Calculated properties

compound & space group & theory & result & experiment \\
\hline
Fe4O11Sr4 & C2/m, monoclinic & r2SCAN+U & largest atomic magnetic moment 3.78 μ_B; saturation magnetisation μ_0M_s 0.00 T; ferromagnetic stabilization energy relative to the lowest competing magnetic order -57.8 meV per magnetic atom & Fe4O11Sr4 (Cmmm): ordered moment 3.55 μB (for Fe, the largest, as the other Fe site stays paramagnetic) \\
Al6Fe6Nb & Immm, orthorhombic & r2SCAN meta-GGA & volume 13.4 Å^3/atom & - \\